Computed values

PET-OMAD-S (machine-learned potential) predicts that fluorite-type PtIn2 has an atomic volume of 22 Å³ per atom. Experimentally, it has a volume of 21.48 Å³/atom (diffraction).

r²SCAN gives aluminium arsenide (uniaxial strain ∥ [110]: -1.2%) an atomic volume of 23 Å³ per atom. Experiment gives unstrained AlAs (F-43m) a volume of 22.67 Å³/atom (diffraction).

HSE06+D3 gives AgPS3 (C2/m, monoclinic) an atomic volume of 20 Å³ per atom. In the lab, AgPS3 (C2/m) shows a volume of 21.13 Å³/atom (diffraction).

r²SCAN predicts that Rh2BeSi2 (P-3m1, trigonal) has an atomic volume of 13 Å³ per atom.